Calculated properties

trinickel diborate kotoite | r²SCAN+U and HSE06 | wavenumber of the most intense infrared band: 1261 1/cm | integrated IR intensity (strongest peak): 2654 km/mol | total IR intensity: 7674 km/mol | highest infrared-active longitudinal optical mode frequency: 1405 1/cm
reidite (zirconium orthosilicate), at 10 gigapascals | PBEsol | volume: 9 Å³ per atom; vs lab value: ZrSiO4 (I41/a) at ambient pressure: volume 10.09 Å³/atom (diffraction)